Calculated properties

La4S7 (I-42m, #121) by r2SCAN -> electrons per atom (filled shells, La 5d) 1.7, electrons per atom (filled shells, La 4f) 0.2, band centre from the Fermi level (filled shells, La 4f) -2.20 eV, electrons per atom (filled shells, S 3p) 4.6, band centre from the Fermi level (filled shells, S 3p) -2.71 eV
CaYRh4Ge4 (P4/mmm) by r2SCAN -> unscreened plasma energy of free electrons 4.00 eV, least unscreened plasma energy over polarisations 3.54 eV, lowest plasmon 14.84 eV, plasmonic quality −ε1/ε2 at 633 nm 0.07, sunlight absorbed by an opaque piece 45 %, daylight through a 10 nm film 33 %
ZnAl2SeS3 (P1) by r2SCAN -> largest shear thickness coupling k2 0.8 %, largest clamped film e31f 0.16 C/m², largest harvesting figure 0.36 GPa
Ba2LaSe4Y (P2/m, #10) by HSE06 -> calculated band gap 0.00 eV
CsHSe (P21/m, #11) by AFQMC -> cohesive energy 2.773 eV/atom
RuZn4 (I4/m) by r2SCAN -> mean Bader charge (Ru) -0.63 e, mean Bader charge (Zn) 0.16 e
BaCuGe (P-6m2, #187) by mBEEF -> density of states within about 0.2 eV of the Fermi level 0.656 states/eV per atom, mean Fermi velocity 4.187 10⁵ m/s
Al4Au3Sr (P4/mmm, #123) by r2SCAN -> electrons per atom (filled shells, Au 5d) 9.6, band centre from the Fermi level (filled shells, Au 5d) -5.62 eV, electrons per atom (filled shells, Al 3p) 2.3, band centre from the Fermi level (filled shells, Al 3p) -3.63 eV
As2IrRhTi2 (Pm, #6) by r2SCAN -> mean Bader basin volume (Ti) 10.3 Å³, mean Bader basin volume (Rh) 19.5 Å³, mean Bader basin volume (Ir) 22.0 Å³, mean Bader basin volume (As) 19.8 Å³
Ba3N6Si2Sr2 (C2/c, #15), electrons as charge carriers by HSE06 with spin–orbit coupling -> highest power factor over relaxation time (300 K) 2.8 ×10¹⁰ W/(m K² s), highest power factor over relaxation time (600 K) 6.7 ×10¹⁰ W/(m K² s)
FrMnP (P4/nmm, #129) by r2SCAN+rVV10 -> mean Bader basin volume (Fr) 41.0 Å³, mean Bader basin volume (Mn) 13.5 Å³, mean Bader basin volume (P) 29.4 Å³
AlGaSTe2 (Cc, #9) by r2SCAN -> static dielectric constant 9.8
Ca3Cu6Ga2 (Im-3m, #229) by r2SCAN -> electrons outside the atoms per formula unit 0.20
MgPd2Zr2 (P4/mbm, #127) by r2SCAN -> formation energy -0.59 eV per atom
I6Li3Lu (C2, #5) by r2SCAN+rVV10 -> volume 32.3 Å³ per atom
AlB2Fe2 (Cmmm, #65) by PBEsol -> plasma energy (carriers by spin, majority) 3.5 eV, states at Fermi level (carriers by spin, majority) 0.23 per eV per atom, electron phonon coupling lambda (carriers by spin, majority) 0.43, transport electron phonon coupling (carriers by spin, majority) 0.46, plasma energy (carriers by spin, minority) 1.7 eV, states at Fermi level (carriers by spin, minority) 0.32 per eV per atom
Li2SeO4·H2O (P21) by HSE06 -> calculated band gap 6.40 eV
cubic barium fluoride by r2SCAN -> electronic permittivity 2.27, ionic permittivity 5.42, refractive index 1.51, birefringence 0.000, reflectance below the gap 0.041, electronic polarisability 4.22 Å³ per formula unit [experiment: electronic permittivity = 2.12 (295 K, infrared reflectivity), refractive index = 1.45 (IR window material)]
Co2NiPt (I-4m2, #119) by r2SCAN -> site moments (Ni) 0.84 μB, site moments (Pt) 0.40 μB
calcium pyrophosphate (C2/m, #12) by r2SCAN -> hole mass (harmonic mean over directions) 2.538 m_e
Ir2PtAl3 (P4/mmm) by PBEsol -> formation energy -0.91 eV per atom
O4SnZr (I41/amd, #141) by WC -> volume 13.3 Å³ per atom
C20H18F4N2NiO6 (P-1, #2) by r2SCAN+rVV10 and HSE06 -> strongest infrared line 3056 cm-1, strongest infrared line's intensity 4310 km/mol, total infrared intensity 13933 km/mol, highest polar longitudinal frequency 3237 cm-1
NiSn (11-20) (P63/mmc, #194), film thickness 13.7 Å by vdW-DF2 -> work function 4.45 eV